Computed values

Calculations on SnGe7 (P3m1, No. 156) ((0001)-plane biaxial strain: -1.5%) with SevenNet-0 (machine-learned potential) yield a strain energy per atom of 1.952 meV atom⁻¹ and an average in-plane normal stress (+ tensile, − compressive) of -0.828 GPa.

Calculations on NbGa3 (I4/mmm, No. 139) ((001)-plane biaxial strain: +1.5%) with PBEsol yield a 300 K lattice-scattering resistivity in the basal plane of 25.47 μΩ-cm, a phonon contribution to the c-axis resistivity at 300 K of 26.77 μΩ-cm, an e-ph coupling constant of 0.120 and an electron mean free path at 300 K of 23.05 nm.

Measurements on MgF2 (P42/mnm) find a highest zone-centre phonon of 515 cm⁻¹ (polarized Raman scattering at room temperature). Calculations on rutile MgF2 (P42/mnm) with r²SCAN (remark: without LO-TO splitting) yield a highest optical phonon frequency at Γ of 517 cm-1.

With r2SCAN+U+rVV10, we obtain for Tl2CoI4 (P21/m, No. 11) a magnetization M of 0.00 μ_B/atom.

Calculations on ThHfN3 (Cmce) with r²SCAN yield an atomic volume of 15.5 Å³ per atom.

Calculations on Ru3Ag (P4/mmm) with PBEsol yield an a-axis lattice constant of 2.688 Å, a c of 7.851 Å, a calculated density of 12.04 g/cm3 and an average nearest-neighbour interatomic distance of 2.643 Å.

With PBEsol, we obtain for CdAg2S2 (P-3m1) a bulk elastic modulus of 82 GPa.

Calculations on Mn4TiO6 (I-4, No. 82) with r2SCAN+U yield an atomic volume of 13.5 Å³ per atom.